Simulation summary

Within r2SCAN+rVV10, C10H6Br2 (space group Pnma) is found to have a Bader partial charge averaged over C sites of -0.03 e, a Bader partial charge averaged over H sites of 0.07 e and a Bader partial charge averaged over Br sites of -0.07 e. Within HSE06, a neutral Al vacancy (3-fold site) in Sr5InAl8 (space group R-3m) (28-atom cell, from the pure elements) (remark: doubtful: it includes the strain energy of another functional's geometry) is found to have an E_form of 1.35 eV. Within r2SCAN, rhombohedral NbO12Sc6 (space group R-3, no. 148) is found to have a shortest Nb–O bond length of 1.98 Å and a shortest Sc–O bond length of 2.05 Å. orthorhombic BrEuO3Se (space group Pnma, no. 62) was studied in r2SCAN shifted to the HSE06 gap, where its n (E ∥ a, λ = 589 nm) equals 2.47, its index of refraction along b at a wavelength of 589 nm equals 2.16 and its n (E ∥ c, λ = 589 nm) equals 2.60. Within r2SCAN, tetragonal In2TaTi (space group P4/mmm, no. 123) is found to have an abs(m_spin) on Ti (SOC) of 0.78 μ_B and an abs(m_spin) on Ta (SOC) of 0.17 μ_B. The (10-11) surface of kagome Fe3Sn2 (outermost layer Sn, subsurface Fe) was studied in r2SCAN, where its displacement of surface tin atoms away from the middle of the slab equals 0.25 Å. triclinic C25H34O3 (space group P1, no. 1) was studied in r2SCAN+rVV10, where its second-order elastic constant C44 equals 7.4 GPa, its second-order elastic constant C55 equals 6.1 GPa, its second-order elastic constant C66 equals 3.8 GPa, its second-order elastic constant C14 equals -0.9 GPa, its second-order elastic constant C15 equals 1.2 GPa and its second-order elastic constant C16 equals -1.3 GPa. Within r2SCAN, tetragonal Al3Ni12Sb (space group P4/mmm, no. 123) is found to have a modulus of rigidity of 102 GPa, an elastic modulus of 261 GPa, a Poisson's ratio σ of 0.28, a ρ of 8.28 g/cm^3, an incompressibility K of 198 GPa and a Ranganathan–Ostoja-Starzewski anisotropy index of 0.61. Sc2Ni15Cu2 (space group R-3m) was studied in r2SCAN, where its Sc magnetic moment equals -0.12 μ_B. Within r2SCAN, orthorhombic AlLa2Ru2 (space group Immm, no. 71) is found to have a shortest Ru–Al bond length of 2.53 Å and a shortest La–Ru bond length of 3.06 Å. Within r2SCAN, monoclinic AsPd8Sb2 (space group C2/m, no. 12) is found to have a V/N of 16.5 A^3/atom. tetragonal AsCo2GaNb2 (space group I-42d, no. 122) was studied in r2SCAN (remark: doubtful), where its effective mass of electrons equals 1.37 m_e. tetragonal Al4GaRhSc (space group P4/mmm, no. 123) was studied in r2SCAN, where its volume-normalised absorption cross-section of a small spherical particle in water over 400–700 nm equals 13 μm²/μm³ and its volume-normalised absorption cross-section of a small spherical particle in water over 700–1350 nm equals 6.4 μm²/μm³. Within AK13, cubic Ca6HfS8 (space group Fm-3m, no. 225) is found to have an average electronic part of the relative permittivity of 4.101, a long-wavelength refractive index n∞ averaged over polarisation directions of 2.025 and a linear birefringence (e-ray index minus o-ray index) of 0.000. orthorhombic FeIr2 (space group Cmcm, no. 63) was studied in r2SCAN, where its DOS at EF with SOC equals 0.83 per eV per atom and its SOC-corrected cohesive energy equals 5.89 eV/atom. tetragonal Ba2HfSe4 (space group I4/mmm, no. 139) was studied in r2SCAN (remark: doubtful), where its hole effective mass (harmonic mean over directions) equals 0.761 m_e. tetragonal Cs3PaS8 (space group I-42m, no. 121) was studied in r2SCAN+rVV10, where its me* in the ab plane equals 11 m_e and its electron effective mass along [001] equals 20 m_e. monoclinic Mn3NiSc2 (space group C2/m, no. 12) was studied in r2SCAN, where its avg. Bader vol. (Sc) equals 11.9 Å^3, its avg. Bader vol. (Mn) equals 17.6 Å^3 and its avg. Bader vol. (Ni) equals 19.2 Å^3. Within r2SCAN+D3(BJ), tetragonal GeS2 (germanium disulphide) (space group P42/nmc, no. 137) is found to have an a of 3.474 Å, a unit cell dimension c of 11.02 Å, a ρ of 3.413 g/cm^3, a nearest-neighbor distance averaged over all atoms of 2.235 Å and a mean separation ⟨d⟩ between germanium and its 4 closest neighbors of 2.235 Å. In the lab, it shows a = 3.469, c = 10.975 Å (powder, Rietveld refinement). In the lab, GeS2 (phase not stated) shows a density of 3.01 g/cm³. Within r2SCAN, AgMg2WO6 (space group P1) (at 300 K) is found to have a lattice thermal conductivity along the a axis of 4.2 W/m·K, a b-axis lattice thermal conductivity of 3.5 W/m·K and a lattice thermal conductivity along [001] of 4.3 W/m·K. Within optB86b-vdW, monoclinic GeH2S (space group Cm, no. 8) is found to have a lowest optical phonon frequency at Γ (imaginary shown as negative) of 65.99 cm⁻¹. beta-brass (CuZn) was studied in WC, where its V/N equals 12.4 A^3/atom. When it is measured, the volume is 12.77 Å³/atom (diffraction). tetragonal B18Ba2La (space group P4/mmm, no. 123) was studied in r2SCAN, where its imaginary dielectric function ε2 (interband only) at 3 eV equals 5.5 and its imaginary dielectric function ε2 (interband only) at 5 eV equals 7.4. MgScAlO4 (space group R3m) was studied in r2SCAN (remark: signs depend on the cell's orientation), where its lattice-mediated part of the Pockels coefficient r22 equals 0.57 pm/V, its lattice-mediated part of the Pockels coefficient r33 equals 0.32 pm/V, its lattice-mediated part of the Pockels coefficient r13 equals 0.21 pm/V and its lattice-mediated part of the Pockels coefficient r51 equals -0.08 pm/V.